DFT-r2SCAN predicts that RbRh(PO4)2 (C2/m, #12) has a shortest P–O distance of 1.48 Å, a shortest Rh–O distance of 1.94 Å and a shortest Rb–O distance of 2.93 Å.

r2SCAN+rVV10 gives LaInTe2 (Amm2) (at 300 K) a v_median of heat carriers along the axis of largest κ of 1.4 km/s and a median lifetime of heat-carrying phonons along the direction of highest thermal conductivity of 3.7 ps.

r2SCAN and HSE06 predicts that La2MnTiS6 (P2_1/c, #14) has a static dielectric constant ε_0 of 49.

DFT-HSE06 predicts that C10H9F2N3O (P-1) has a calculated band gap of 4.6 eV.

DFT-r2SCAN gives alpha-beryllium sulfate a maximum longitudinal piezoelectric stress coefficient of 0.11 C m⁻², a largest longitudinal piezoelectric modulus d of 1.4 pC/N, a highest shear-mode piezoelectric charge coefficient of 5.9 pC/N, an absolute value of the hydrostatic piezoelectric charge coefficient of 0.0 pC/N, a highest longitudinal piezoelectric coefficient g of 37.5 mV m/N and a largest squared thickness coupling factor of 0.3 %.

r2SCAN+rVV10 predicts that EuIn2P2 (P6_3/mmc, #194) has an elastic constant C11 of 116 GPa, an elastic constant C12 of 34.9 GPa, an elastic constant C13 of 35.3 GPa, an elastic constant C33 of 104 GPa and an elastic constant C44 of 34.5 GPa.

r2SCAN+rVV10 gives Ge5Te81Se14 glass a density ρ of 5.537 g/cm³, a Young modulus of 18.614 GPa, a mean coordination number of 2.283, an average bond length of 2.749 Å and a formation energy per atom of 0.087 eV atom⁻¹.

r2SCAN+rVV10 predicts that KNa2SbI6 (R3) has a mean Bader charge on potassium atoms of 0.83 e, a mean Bader charge on sodium atoms of 0.86 e, a mean Bader charge on antimony atoms of 1.10 e and a mean Bader charge on iodine atoms of -0.61 e.

r2SCAN+rVV10 predicts that Pnma PtSi(011) on P63/mmc Al5C3N(0001) (remark: this method failed a lab check: work of separation) has a work per unit area to separate the interface into two free surfaces of 1.78 J/m2.

DFT-r2SCAN gives In2Ga2PAs3 (P3m1, #156) (+3.6% uniaxial strain parallel to [0001]) a cell volume per atom of 25 A^3/atom.

evGW0@r2SCAN gives enargite-type copper selenophosphate (+3% strain along [100], no Poisson relaxation) (remark: doubtful: the result may owe much to the strain of another method's geometry) a calculated band gap of 0.6 eV. In experiments on unstrained Cu3PSe4 (Pmn21), the band gap is 1.35 eV (optical band gap).

DFT-r2SCAN predicts that the (20-1) face of Ca3LaHfTaO9 (P2_1/c, #14) has an E_surf of 1.3 J/m2.

PET-OMat-S (machine-learned potential) gives BaMgZnSe3 (Cmcm, #63) a formation enthalpy of -1.3 eV atom⁻¹.

r2SCAN+rVV10 with HSE06 band edges gives Fm-3m CaS(100) on R-3m RbTmS2(10-11), fit 3 (remark: 4f levels left out) a valence band discontinuity ΔE_v (positive if higher in CaS) of 0.813 eV and a conduction band discontinuity ΔE_c (positive if higher in CaS) of 1.03 eV.

DFT-r2SCAN gives the (01-11) face of ZrTi3Cr2Mn6 (P3m1, #156) an E_surf of 2.1 J/m2.

DFT-r2SCAN predicts that LaCo2B6 (Immm, #71) has a cell volume per atom of 9 A^3/atom.